DFT results

compound  symmetry  case  method  remark  result  experiment
CuAuTe2  C2/m  -  hybrid DFT (HSE06)  -  computed band gap with SOC 0.00 eV  -
orthorhombic yttrium molybdenum nitride YMoN3  Ama2  -  M06-2X  -  computed direct band gap 5.143 eV  -
NbVO4  I41md  -  r2SCAN+U+rVV10  -  net spin moment 0.33 μB per atom  -
rhombohedral rubidium platinum neptunium oxide Rb2PtNp3O12  R-3m  -  DFT (r2SCAN)  -  μ0M 0.037 T  -
HfTa5Nb6  Immm  -  DFT (r2SCAN)  -  spectral width of the hyperbolic regime 0.00 eV; ⟨ε2^inter⟩ (800–2500 nm) 26  -
Ag3CuS2  I41/a  +0.8% biaxial strain in the (001) plane  DFT (r2SCAN)  -  average volume per atom 19.4 Å3/atom  unstrained Ag3CuS2 (I41/amd): volume = 18.41 Å³/atom (diffraction)
ZrRh4Zn2Ga  P4/mmm  -  DFT (r2SCAN)  -  Zr 4d PDOS per atom integrated over occupied states 3.0; normalized first moment of the occupied Zr 4d projected density of states about EF -3.12 eV; Rh 4d PDOS per atom integrated over occupied states 8.5; normalized first moment of the occupied Rh 4d projected density of states about EF -2.57 eV; Zn 3d PDOS per atom integrated over occupied states 10; normalized first moment of the occupied Zn 3d projected density of states about EF -7.12 eV  -
rhombohedral Zr2Hf2C3O  R-3m  -  DFT (r2SCAN)  -  D(EF) with spin-orbit interaction 0.30 per eV per atom; atomization energy per atom with SOC 7.63 eV/atom  -
monoclinic rubidium protactinium fluoride Rb2PaF7  C2/c  -  DD-RSH-CAM with spin-orbit coupling  -  computed E_gap 10.25 eV  -
K3NaP2O6F2  P-3m1  (0001) surface  DFT (r2SCAN)  may be polar  surface energy σ 0.83 J m⁻²  -
cubic ordered Sr0.5Ca0.5Au  Fm-3m  -  DFT (r2SCAN)  -  computed E_gap 0.00 eV  -
monoclinic K3InAs2O8  C2/m  -  DFT (r2SCAN)  -  As 4s PDOS per atom integrated over occupied states 0.5; occupied As 4s band centre relative to the VBM -7.93 eV; As 4p PDOS per atom integrated over occupied states 1.2; occupied As 4p band centre relative to the VBM -4.20 eV; O 2p PDOS per atom integrated over occupied states 5.0; occupied O 2p band centre relative to the VBM -1.92 eV  -
monoclinic palladium nitrate (Pd(NO3)2)  P2_1/c  -  r2SCAN+rVV10 and r2SCAN  -  centre wavenumber of the strongest Raman band 362 cm⁻¹; Raman peak area percent (strongest line) 31; Raman scattering efficiency S of the strongest mode 590 ×10⁻⁹ per cm per sr; Raman scattering efficiency integrated over the whole spectrum 1900 ×10⁻⁹ per cm per sr; average high-frequency dielectric constant ε∞ 3.79  -
rhombohedral Zr3SeS5  R3  -  DSH+SOC  -  computed direct band gap 2.215 eV  -
Pd(100) [Fm-3m] on YP(100) [Fm-3m]  -  -  r2SCAN+rVV10  -  work of separation W_sep 3.18 J m⁻²; minimum distance across the interface d_min 2.60 Å; work function difference (Pd minus YP) 1.10 eV  -
tetragonal copper niobium oxide Cu6NbO8  I422  V_O^0 center, O-rich limit  DFT (r2SCAN)  -  formation enthalpy 1.33 eV  -
Ba2LaFeO6  Fm-3m  -  r2SCAN+U  -  first moment of the normalized barium partial phonon density of states 91 cm⁻¹; first moment of the normalized lanthanum partial phonon density of states 155 cm⁻¹; first moment of the normalized iron partial phonon density of states 333 cm⁻¹; first moment of the normalized oxygen partial phonon density of states 347 cm⁻¹  -
LaAuOTe  Cmme  -  DFT (r2SCAN)  -  density-of-states mass of conduction electrons 1.2 m0; effective density of states in the conduction band at 300 K 3.2e+19 cm⁻³; CB1–CB2 separation 0.69 eV; mh 0.36 m0; hole density-of-states effective mass 0.46 m0; valence band effective density of states Nv at 300 K 7.8e+18 cm⁻³  -
tetragonal palladium nickel sulfide Pd3NiS4  P4_2/m  V_Ni^0 center, supercell size: 32 atoms, reference: pure elements  SevenNet-l3i5 (machine-learned potential)  -  formation enthalpy 1.56 eV  -
monoclinic Y2BaSi3O10  P2_1/m  evaluated at temperature T = 600 K  DFT (r2SCAN)  -  a-axis lattice thermal conductivity of a single 100 nm grain 1.5 W/m·K; lattice thermal conductivity κL of an individual 100 nm crystallite along the b axis 1.6 W/m·K; single-grain lattice thermal conductivity κl (c axis, 100 nm grain) 1.8 W/m·K  -
rhombohedral Sr7HfB6O18  R-3  Si_B center  hybrid DFT (HSE06)  -  (+/-) charge transition level above the VBM 4.61 eV; (+/-) charge transition level below the CBM 1.52 eV  -
BaPdPuS3  P21/m  -  DFT (r2SCAN)  -  electron effective mass along b 12 m0; electron effective mass along a direction 18° from [100] 20 m0; electron effective mass at 18° from the normal to the ab plane 31 m0  -
La2O2S  P63/mmc  at 300 K  DFT (r2SCAN)  -  wavenumber below which vibrational modes carry 50% of the heat current 60 cm⁻¹; wavenumber below which vibrational modes carry 90% of the heat current 135 cm⁻¹  -
trigonal MgAg5SbO6  P-31c  -  DFT (r2SCAN)  -  Fröhlich α (electrons) 0.794; electron-polaron binding energy Eb 33 meV; polaron-renormalized electron effective mass 0.42 m0; hole Fröhlich parameter αh 1.45; hole polaron binding energy 61 meV; polaron effective mass mp* (holes) 1.5 m0  -
monoclinic tin platinum sulfide SnPtS4  P2/c  -  MVS  -  mh* (harmonic average over directions) 0.941 m0  -
Zn3PI3  Pm  -  DFT (r2SCAN)  -  lowest zone-centre optic mode frequency (negative when imaginary) 38.70 cm⁻¹; average ε∞ 5.383; orientationally averaged refractive index in the long-wavelength limit 2.320  -
Mg3BiSb  P3m1  -  r2SCAN+rVV10 and r2SCAN  -  Fröhlich α (electrons) 0.431; electron-polaron binding energy Eb 11 meV; polaron-renormalized electron effective mass 0.20 m0; hole Fröhlich parameter αh 0.592; hole polaron binding energy 15 meV; polaron effective mass mp* (holes) 0.25 m0  -
tetragonal cerium palladium rhodium boride Ce2PdRh5B2  I4/mmm  -  MACE-MPA-0 (machine-learned potential)  -  Hill shear modulus 53.57 GPa; aggregate Young's modulus Y (VRH) 146.5 GPa; second-order elastic constant C11 267.9 GPa; second-order elastic constant C12 162.0 GPa; second-order elastic constant C13 125.8 GPa; second-order elastic constant C33 290.8 GPa  -
triclinic NaKS2O7  P-1  p-type conduction  r2SCAN+SOC  The holes are so heavy that they may hop rather than move in bands, which the calculation assumes  maximum power factor divided by relaxation time at 300 K 5.3 ×10¹⁰ W/(m K² s); maximum power factor divided by relaxation time at 600 K 5.2 ×10¹⁰ W/(m K² s); maximum power factor divided by relaxation time at 900 K 4.4 ×10¹⁰ W/(m K² s)  -
tetragonal bismuth gallium sulfide BiGa2S4  P4/nnc  -  DFT (r2SCAN)  -  Bi 6s PDOS per atom integrated over occupied states 1.9; occupied Bi 6s band centre relative to the VBM -9.51 eV; Bi 6p PDOS per atom integrated over occupied states 2.4; Ga 4s PDOS per atom integrated over occupied states 0.9; occupied Ga 4s band centre relative to the VBM -7.10 eV; Ga 4p PDOS per atom integrated over occupied states 1.6  -
orthorhombic ordered Mg0.2Cd0.4Hg0.4Se  Imm2  keeping the MgCd2Hg2S5 lattice  DFT-PBEsol  -  computed E_gap 0.32 eV  -
1T-zirconium ditelluride  -  -  r2SCAN+rVV10  -  shear modulus 21 GPa; elastic modulus 49 GPa  -